Computed values

Calculations on the Ta 4f core level of AlTaO4 [C2/m] (reference: tantalum, in space group 229) with r²SCAN yield a binding energy from the valence band top of 23.47 eV, a binding energy shift of 1.87 eV, an initial state part of the shift of -0.31 eV and a screening part of the shift of 2.18 eV.

Calculations on the (010) surface of CaZnTeO5 [C2/c] (9.2 Å film) with PBEsol yield a calculated band gap of 1.8 eV.

With PBEsol, we obtain for LiTaRuGe [F-43m] (remark: without LO-TO splitting) a highest zone-center phonon frequency of 442 cm⁻¹.

Calculations on Mn2Al3Si3O11(OH)3 [P21/m] with PBE yield an isotropic shear modulus of 71.2 GPa, an isotropic Young's modulus of 180 GPa, an isotropic Poisson's ratio of 0.260, an elastic constant C11 of 197 GPa, an elastic constant C12 of 82.2 GPa and an elastic constant C13 of 75.6 GPa.

Calculations on Cu2S (copper(I) sulfide) [P43212] with r²SCAN yield an energy above hull of 25 meV/atom, a cohesive energy of 3.78 eV/atom and a density of 6.05 g/cm³. As measured, Cu2S (P43212) has a density of 5.93 g/cm³ (tetragonal, quenched high-pressure form, specific gravity). As measured, Cu2S (phase not stated) has a cohesive energy of 3.55 eV per atom (heats of formation).

Calculations on CdGa4As4S [R3m] with HSE06 yield a lattice thermal conductivity in its best direction at 300 K by the Boltzmann equation in HSE06 of 20.33 W/(m K).

With r2SCAN+rVV10, we obtain for FeSi-type PdGa a formation energy of -0.7 eV per atom. When it is measured, the formation enthalpy is -143 kJ/mol, or -0.742 eV per atom (by high-temperature direct synthesis calorimetry).

Calculations on Ni5PdSbTe2 [I4mm] with r²SCAN yield a mean Bader charge (Ni) of -0.02 e, a mean Bader charge (Pd) of -0.18 e, a mean Bader charge (Sb) of 0.28 e and a mean Bader charge (Te) of 0.00 e.